Calculated properties

monoclinic K$_{2}$YInO$_{4}$ in P2/m, monoclinic by r2SCAN+D3(BJ) => ε(0) 11.5
orthorhombic Ba$_{4}$NiSbO$_{8}$ in Cmmm, orthorhombic by r2SCAN+U and HSE06 => ε(0) 14.8
β-NaFeO2-type magnesium silicon nitride by r2SCAN => ε(0) 8.3; vs expt.: static permittivity 9.5 (powder)
livingstonite (HgSb$_{4}$S$_{8}$) by LDA => ε(0) 79.5; vs expt.: static permittivity 27 (livingstonite, in the basal plane, 295 K, at microwave frequency)
triclinic NaMg$_{2}$V$_{3}$O$_{10}$ in P-1, triclinic by r2SCAN => ε(0) 8.5
Lu5TlWO12 in P1 by PBEsol => ε(0) 23.1
monoclinic Hf$_{3}$O$_{3}$N$_{2}$ in Cm, monoclinic by r2SCAN => ε(0) 16.5
K2NiF4-type strontium orthotitanate, +3.6% [110]/[001] shear strain by r2SCAN => ε(0) 59.4; vs expt.: unstrained Sr2TiO4 (I4/mmm): static permittivity 42 (polycrystal, microwave dielectric measurement)
tavorite lithium iron hydroxyphosphate by r2SCAN+U and HSE06 => ε(0) 9.6
tetragonal Ba$_{2}$MgF$_{6}$ in I4/mmm, tetragonal by r2SCAN => ε(0) 12.5
Ba(ClO3)2 in Fdd2 by r2SCANh => ε(0) 6.4
monoclinic Mg$_{2}$ZnCdTe$_{4}$ in Pm, monoclinic, (001) biaxial strain, ε = -2.4% by PBEsol => ε(0) 9.4
orthorhombic BaCaPt$_{2}$O$_{6}$ in Amm2, orthorhombic by PBEsol (remark: doubtful) => ε(0) 15.1
rutile-type palladium(II) fluoride in P4$_{2}$/mnm, tetragonal by r2SCAN and HSE06 => ε(0) 5.8
σ-Ni2P2O7 in P21/c by r2SCAN+U and HSE06 => ε(0) 7.7
alpha-manganese(II) sulfate by r2SCAN+U and HSE06 => ε(0) 8.4
monoclinic Co$_{3}$(AsO$_{4}$)$_{2}$ (cobalt(II) arsenate) in P2$_{1}$/c, monoclinic by r2SCAN+U and HSE06 => ε(0) 9.4
tetragonal Sr$_{4}$CuZnW$_{2}$O$_{12}$ in P4/m, tetragonal by r2SCAN and HSE06 => ε(0) 27.7
trigonal CoTiTeO$_{6}$ in P-31c, trigonal by r2SCAN+U and HSE06 => ε(0) 16.2
monoclinic Rb$_{2}$Be$_{2}$BrCl$_{5}$ in Cm, monoclinic by r2SCAN => ε(0) 5.3
orthorhombic KLi$_{2}$Sb in Pmmn, orthorhombic by PBEsol (remark: doubtful) => ε(0) 11.5
CdI2-type cobalt bromide by PBE+D3 (remark: D3 may have made this false) => ε(0) 10.8
rhombohedral CaSb$_{2}$SnO$_{6}$ in R3, rhombohedral, +1.5% [1-100]/[0001] shear strain by PBEsol => ε(0) 10.4
orthorhombic BaSr$_{5}$Si$_{2}$O$_{10}$ in Fmm2, orthorhombic by r2SCAN => ε(0) 23.4